r2SCAN meta-GGA gives Ge1 Si4 (space group C2/m, monoclinic) a softest optical mode frequency at q = 0 (negative if unstable) of 97.02 cm⁻¹, an average linear CTE at 300 K of 3.027 ppm/°C, a mode-averaged Grüneisen parameter at T = 300 K of 0.511, a C<sub>p</sub>(300 K) of 102.05 J/(mol K) and a third-law entropy at 298.15 K of 105.90 J/(mol K).
r2SCAN meta-GGA predicts that Sc2HfCu (space group P4/mmm) has an energy above the hull (EAH) of 75 meV atom⁻¹, a cohesion energy of 4.66 eV per atom, a N(E<sub>F</sub>) of 1.00 per eV per atom, a bare electronic specific heat coefficient γ of 9.48 mJ/(mol K²), a mass density of 6.86 g/cm^3 and a formation energy with SOC of -0.083 eV per atom.
In experiments on NiP2 (C2/c), the standard entropy is 73.3 J/(mol K) (298 K). In experiments on NiP2 (cubic pyrite type, Pa-3), the heat capacity is 66.96 J/(mol K) (ceramic, 303.64 K, calorimetry with 4He cooling). PET-OMAD-S (machine-learned potential) gives monoclinic nickel diphosphide (NiP2) a softest optical mode frequency at q = 0 (negative if unstable) of 122.3 cm⁻¹, an average linear CTE at 300 K of 3.074 ppm/°C, a mode-averaged Grüneisen parameter at T = 300 K of 0.385, a C<sub>p</sub>(300 K) of 62.01 J/(mol K) and a third-law entropy at 298.15 K of 63.66 J/(mol K).
r2SCAN meta-GGA gives Ce6 P1 S2 Se3 (space group C2/m, monoclinic) an energy above the hull (EAH) of 0.0 meV atom⁻¹, a cohesion energy of 5.58 eV per atom, a N(E<sub>F</sub>) of 0.68 per eV per atom, a bare electronic specific heat coefficient γ of 19.2 mJ/(mol K²) and a mass density of 6.16 g/cm^3.